DFT results

Experimentally, Fe2O3 (R-3c) has a volume of 10.04 Å³/atom (diffraction). We ran r2SCAN+U on iron(III) oxide (space group No. 12) and found that its volume is 11.1 Å³/atom.

We ran DFT-r2SCAN on the (20-1) surface plane of TiHf3N (space group No. 12) and found that its surface energy is 2.00 J/m2.

We ran DFT-r2SCAN on LiAu3Sn4 (space group P63mc) and found that its formation energy is -0.25 eV/atom.

We ran DFT-PBEsol on a (001)-oriented film of Pb3S2Br2 (about 8 Å thick (on the ordered crystal's own axes), with Cl for the outermost Br) and found that its electron affinity is 3.80 eV.

When CuTi3 (space group No. 223) is calculated with EAM (force field), the lowest optical phonon at the zone centre (negative if imaginary) is 67.90 cm⁻¹.

We ran r2SCAN with HSE06 band edges on the point defect Ge_Si in silicon (in the growth that favours it most) and found that its formation energy with Fermi level in mid gap is 0.06 eV.

In experiments on FeNi3 (Pm-3m), a = 3.55 Å (cP4). When L12 FeNi3 is calculated with DFT-r2SCAN, the lattice constant a is 3.514 Å, the density is 8.876 g/cm³, the mean distance to the nearest neighbour is 2.485 Å, the shortest distance from Ni to its first shell of neighbours is 2.485 Å and the longest distance from Ni to its first shell of neighbours is 2.485 Å.

When AlGaScN3 (space group No. 156) (+1% uniaxial strain along [1-100]) is calculated with DFT-r2SCAN, the lattice constant a is 3.047 Å, the lattice constant c is 7.339 Å, the density is 5.205 g/cm³, the mean distance to the nearest neighbour is 2.105 Å, the shortest distance from Sc to its first shell of neighbours is 2.192 Å and the longest distance from Sc to its first shell of neighbours is 2.210 Å.